Simulation summary

r²SCAN+U predicts that cubic Ba$_{2}$FeRhO$_{6}$ (space group Fm$\bar{3}$m, cubic) has a magnetization M of 0.70 μ_B/atom.
r²SCANh gives tetragonal Ga$_{2}$GeS (space group I$\bar{4}$2d, tetragonal) a magnetization M of 0.00 μ_B/atom.
r2SCAN meta-GGA gives ScZrPd2 (space group P4/mmm) a magnetization M of 0.00 μ_B/atom.
r2SCAN meta-GGA gives monoclinic MgTi$_{5}$N$_{6}$ (space group C2/m, monoclinic) a magnetization M of 0.00 μ_B/atom.
r2SCAN meta-GGA predicts that monoclinic Co$_{3}$Te$_{4}$ (space group C2/m, monoclinic) has a magnetization M of 0.00 μ_B/atom.
r2SCAN meta-GGA predicts that orthorhombic Y$_{3}$ThN$_{4}$ (space group Cmmm, orthorhombic) has a magnetization M of 0.00 μ_B/atom.
r2SCAN meta-GGA predicts that monoclinic KCuPO$_{4}$·H$_{2}$O (space group P2$_{1}$/c, monoclinic) has a magnetization M of 0.00 μ_B/atom.
r2SCAN meta-GGA gives rhombohedral SmBi$_{3}$O$_{6}$ (space group R3, rhombohedral) (remark: 4f moments left out) a magnetization M of 0.00 μ_B/atom.
When CrTe2 (P-3m1) is measured, the saturation moment per atom is 0.5667 μB. r²SCAN+rVV10 predicts that CrTe2 (space group Cmce) has a magnetization M of 0.85 μ_B/atom.
r2SCAN meta-GGA predicts that 4H-ZnS has a magnetization M of 0.00 μ_B/atom.
r²SCAN+U+rVV10 gives rhombohedral CsBiMn$_{2}$Br$_{8}$ (space group R32, rhombohedral) a magnetization M of 0.00 μ_B/atom.
r2SCAN meta-GGA gives cubic TiMnRuRh (space group F$\bar{4}$3m, cubic) a magnetization M of 0.00 μ_B/atom.
HSE06 hybrid DFT gives tetragonal Ti$_{8}$Co$_{5}$Ir$_{3}$ (space group I4/mmm, tetragonal) a magnetization M of 0.47 μ_B/atom.
r²SCAN+U predicts that α-NaVO$_{3}$ has a magnetization M of 0.00 μ_B/atom.
r²SCAN+rVV10 gives C24H32CuN8O4S2 (space group P-1) a magnetization M of 0.01 μ_B/atom.
r2SCAN meta-GGA predicts that cesium hexabromotungstate(IV) (space group I4/mmm) has a magnetization M of 0.00 μ_B/atom.
WC predicts that hexagonal IrNi$_{5}$ (space group P$\bar{6}$2m, hexagonal) (under an applied pressure of 16 GPa) has a magnetization M of 0.56 μ_B/atom.
When MnAlGe (Cu2Sb type, P4/nmm) at ambient pressure is measured, the saturation moment per atom is 0.567 μB. r²SCAN+rVV10 predicts that Cu2Sb-type MnAlGe (under an applied pressure of 20 GPa) has a magnetization M of 0.72 μ_B/atom.
r²SCAN+U+rVV10 predicts that trigonal NaTlMnI$_{6}$ (space group P312, trigonal) has a magnetization M of 0.00 μ_B/atom.
r2SCAN meta-GGA predicts that monoclinic YTa$_{2}$O$_{5}$N (space group Pc, monoclinic) has a magnetization M of 0.00 μ_B/atom.
r2SCAN meta-GGA gives Sc2FeNiC (space group P4/mmm) a magnetization M of 0.00 μ_B/atom.
r2SCAN meta-GGA predicts that rhombohedral TaW$_{2}$Fe$_{9}$ (space group R$\bar{3}$m, rhombohedral) has a magnetization M of 1.72 μ_B/atom.
r²SCAN+rVV10 gives NaCl-type GdSb a magnetization M of 0.00 μ_B/atom.
v2-sregTM gives orthorhombic Ti$_{2}$Ag (space group Cmmm, orthorhombic) a magnetization M of 0.52 μ_B/atom.